Computed values

According to an estimate of Ce³⁺'s light (PBEsol ΔSCF and a learned potential's force constants), Li3SrAlO4 (space group P1) has an estimated ΔE_Stokes(Ce³⁺) of 0.20 eV and an estimated spectral width of each of the two luminescence bands of trivalent cerium at 300 K of 179 meV.

At the an estimate of Ce³⁺'s light (PBEsol ΔSCF and a learned potential's force constants) level, TlCaI3 (space group Pnma) shows an estimated ΔE_Stokes(Ce³⁺) of 0.24 eV and an estimated spectral width of each of the two luminescence bands of trivalent cerium at 300 K of 188 meV.

At the an estimate of Ce³⁺'s light (PBEsol ΔSCF and a learned potential's force constants) level, rhombohedral YOF shows an estimated ΔE_Stokes(Ce³⁺) of 0.12 eV and an estimated spectral width of each of the two luminescence bands of trivalent cerium at 300 K of 149 meV.